DFT results

Compound	Space group	Functional	Heat of formation [eV per atom]	experiment
NbBr2Cl2	Immm, no. 71	r²SCAN+D4	-1.35	-
YBi2O4F	P4/mmm	HSE06+D3	-2.26	-
SbF4	Cm, no. 8	r²SCAN+D4	-2.40	-
BaNiS2	Cmcm, no. 63	r²SCAN+rVV10	-1.44	-
iridarsenite (IrAs2)	P21/c	r²SCAN+rVV10	-0.56	-
HfCo2Si2	I4/mmm, no. 139	DFT-LDA	-0.86	-
Ba3Er4O9	R3, no. 146	DFT (PBEsol)	-3.32	-
LaPtP	I41md, no. 109	r2SCAN meta-GGA	-1.55	-
Li5TlO4	Pmmn, no. 59	r2SCAN meta-GGA	-1.64	-
aphthitalite (K3Na(SO4)2)	-	r²SCAN+rVV10	-2.08	-
Ba2Si	Pnma, no. 62	r²SCAN+rVV10	-0.47	formation enthalpy = -107 kJ/mol (powder, Knudsen effusion vapour pressures)
ThPt5Sn	R-3m, no. 166	r2SCAN meta-GGA	-0.83	-
W3Ta2	R-3m, no. 166	r2SCAN meta-GGA	-0.12	-
Li2Ag	P6/mmm, no. 191	r2SCAN meta-GGA	-0.13	-
CsPt3Tl	Cmcm, no. 63	r2SCAN meta-GGA	-0.12	-
Cs2PbMnCl6	Fm-3m, no. 225	r2SCAN meta-GGA	-1.87	-
Tc6CoGe	Pmm2, no. 25	r2SCAN meta-GGA	-0.01	-
SrAg2SnSe4	P3121, no. 152	HSEsol	-0.78	-
TaNi4	I4/m	r2SCAN meta-GGA	-0.22	-
Co2Hf5O12	C2/m, no. 12	DFT (PBE)	-2.80	-
BiMnRuO6	P312, no. 149	r2SCAN meta-GGA	-1.50	-
K7NaO4	P-43m	DFT (PBE)	-1.01	-
Bi(OH)F2	P212121, no. 19	r²SCAN+rVV10	-1.97	-
Li2CaSi2	I4/mmm, no. 139	r2SCAN meta-GGA	-0.37	-